Simulation summary

HSE06 run on silver hexafluorotantalate (AgTaF6) (space group P42/mcm) finished: V/N = 15.7 Å³/atom [measured: volume 14.98 Å³/atom (diffraction)]
PBEsol run on ScInAlN3 (space group P3m1) finished: a-axis length = 3.122 Å, lattice parameter c = 7.612 Å, density ρ = 5.913 g/cm^3, nearest-neighbor distance averaged over all atoms = 2.171 Å
r2SCAN run on A15 Nb3Sn (space group Pm-3n), +0.5% biaxial strain in the (001) plane finished: density of states N(E) averaged over approximately E_F ± 0.2 eV = 1.264 states/eV per atom, total energy per atom referenced to zero strain = -1.983 meV atom⁻¹, average in-plane stress (σ_xx + σ_yy)/2 (tensile > 0) = 0.151 GPa
r2SCAN run on AuAg2Sb (space group P-3m1) finished: V/N = 20.0 Å³/atom
HSE06 run on CuPaCl6 (space group R3) finished: theoretical min. direct gap = 2.43 eV
MS2 run on Nowotny–Juza LiMgAs, at 20 GPa finished: hole effective mass (harmonic mean over directions) = 0.357 mₑ
PBEsol run on GaAl2P3 (space group I-4m2) finished: hole effective mass (harmonic mean over directions) = 0.296 mₑ
LDA run on osmium diselenide (OsSe2) (space group P42/mnm) finished: density of states N(E) averaged over approximately E_F ± 0.2 eV = 0.357 states/eV per atom
HSE06 run on AgHg2Xe2I5 (space group Cm) finished: theoretical min. direct gap = 2.20 eV
PET-OMAD-S (machine-learned potential) run on akimotoite (magnesium metasilicate) finished: single-crystal elastic constant C44 = 103.3 GPa, highest zone-center phonon frequency of the computed cell = 774.0 cm-1, ν_VRH = 0.238, v_L (polycrystal) = 9.814 km s⁻¹, aggregate shear-wave velocity V_S = 5.753 km s⁻¹, Debye temperature from elastic constants = 918.1 K [measured: C44 106 GPa (ilmenite structure, 298 K), Poisson's ratio 0.24 (akimotoite), longitudinal speed of sound 10.11 km/s (ilmenite, 298 K, VRH aggregate from single-crystal moduli), transverse speed of sound 5.89 km/s (akimotoite), Debye temperature 943 K (ilmenite, from elastic constants, from room-temperature mean sound velocity)]
r²SCAN+rVV10 run on bismuth selenoiodide (BiSeI) (space group Pmmn) finished: min. optical phonon freq. = 9 cm-1, maximum zone-center phonon frequency with LO-TO splitting = 163 cm-1
PBEsol run on ordered In0.5Ga0.5N (space group R3m), uniaxial strain ∥ [0001]: -1.5% finished: G_H = 69.07 GPa, modulus of elasticity (Hill average) = 181.3 GPa, single-crystal elastic constant C11 = 266.6 GPa, single-crystal elastic constant C12 = 105.5 GPa, single-crystal elastic constant C13 = 98.20 GPa